Computed values

[DFT-PBEsol] zinc-blende SiGe in F-43m, +1.5% uniaxial strain along [110]: calculated bandgap = 0.32 eV; vs observed: Si0.5Ge0.5 (alloy, amorphous): optical gap 1.45 eV (film, hydrogenated a-Si,Ge:H, about 50 at.% Ge, glow discharge, Tauc plot)
[DFT-PBEsol] YZnRhGe2 in I-4m2, neutral Rh vacancy, 25-atom cell: electronic density of states near the Fermi level (within about 0.4 eV) = 0.392 states/eV per atom
[DFT-r2SCAN] Cu4I2BrCl in I-42m: cell volume per atom = 24.1 Å³/atom
[PET-OMAD-S (machine-learned potential)] Al4N2AsSb in Pmm2 (remark: without LO-TO splitting): highest optical phonon frequency at Γ = 671 1/cm
[DFT-HSE06] melt-quenched amorphous SnO (atomic ratio Sn:O = 33.3:66.7), carbon-for-oxygen substitution, mean over sites (remark: this method failed its lab check; a learned potential made the glass; only 2 of 6 sites gave a value): (0/2−) charge transition level above the VBM = 3.51 eV, (0/2−) charge transition level below the CBM = -1.27 eV
[DFT-HSE06] Cs2MnF2Cl4 in I4/mmm: net magnetization = 0.33 μB per atom
[DFT-r2SCAN] Ti2CoPd in P4/mmm, (102) surface, ending in Ti2CoPd over Ti2CoPd: local moment on the cobalt atoms nearest the surface = 1.13 μB
[DFT-r2SCAN] Cu3Au-type NbIr3: cell volume per atom = 14.8 Å³/atom; vs observed: volume 14.72 Å³/atom (diffraction)
[DFT-r2SCAN] YMg14Hf in Amm2: zz component of the Hf electric-field-gradient tensor in its principal axis system = -1.47 ×10²¹ V/m², EFG asymmetry (Hf) = 0.76, unsigned quadrupole coupling constant (QCC) of Hf = 120 MHz, highest nuclear quadrupole resonance frequency of hafnium = 24.1 MHz
[DFT (LDA)] Bi3SbSeTe5 in R3m, +3% biaxial strain in the (0001) plane, other dimensions held: calculated Eg (direct) = 0.361 eV
[r2SCAN+U] Rb2NpCl8 in C2/m: average Bader volume of Rb = 28.9 Å3, average Bader volume of Np = 18.3 Å3, average Bader volume of Cl = 34.3 Å3
[DFT-r2SCAN] Ca2NiIr2 in Immm: Bader partial charge averaged over Ca sites = 1.36 e, Bader partial charge averaged over Ni sites = -0.31 e, Bader partial charge averaged over Ir sites = -1.21 e
[DFT-r2SCAN] Ni3GeS4(100) surface in C2, top layer NiGe, then S: work function φ = 4.49 eV
[DFT-r2SCAN] PrAuSn in P6_3mc: average Bader volume of Pr = 21.4 Å3, average Bader volume of Au = 28.2 Å3, average Bader volume of Sn = 26.8 Å3
[HSE06 + spin-orbit coupling] MgSe/InP heterojunction, coherently strained to (110)-oriented AlP0.5Sb0.5: Ev(MgSe) - Ev(InP) = -1.430 eV, calculated bandgap of MgSe = 3.550 eV, calculated bandgap of InP = 1.424 eV
[DFT-r2SCAN] Cu2Zn8Ga in C2/m: formation energy from the elements = 0.06 eV atom⁻¹
[r2SCAN+U] AcCoTcO6 in P312: electron mass m* in the basal (ab) plane = 9.6 m0, c-axis electron effective mass = 5.0 m0
[DFT-r2SCAN] SrCaTi2Ge2O10 in P2_1: E above hull = 0.0 meV per atom, cohesive energy = 5.95 eV atom⁻¹, mass density = 4.41 g cm⁻³
[HSE06+BSE] Mg4S5O3 in R3: binding energy Eb of the lowest-energy direct exciton = 0.837 eV
[DFT-r2SCAN] MnFe14Co in Cmmm: Fermi-level DOS projected onto Mn 3d orbitals (per eV per Mn atom) = 0.59, Fermi-level DOS projected onto Fe 3d orbitals (per eV per Fe atom) = 0.54, Fermi-level DOS projected onto Co 3d orbitals (per eV per Co atom) = 0.20
[DFT-r2SCAN] Ba2Sr3Zn7 in P-62m: 5p orbital population per Ba atom (occupied states) = 6.0, occupied Ba 5p band centre relative to EF = -14.20 eV, 3d orbital population per Zn atom (occupied states) = 10, occupied Zn 3d band centre relative to EF = -7.32 eV
[r2SCAN+rVV10] CuSO4·H2O in P-1: electron effective mass along a direction 5° from [100] = 24 m0
[DFT-r2SCAN] Zr2Pt9Sn in P4/mmm: interband ε2 at 0.5 eV = 10, interband ε2 at 0.75 eV = 14, interband ε2 at 1 eV = 22, interband ε2 at 1.25 eV = 43, interband ε2 at 1.5 eV = 35, interband ε2 at 2 eV = 35
[PBEsol + spin-orbit coupling] ScHfN2 in P4/mmm: Tc with μ* = 0.10 = 1.3 K, Tc with μ* = 0.16 = 0.14 K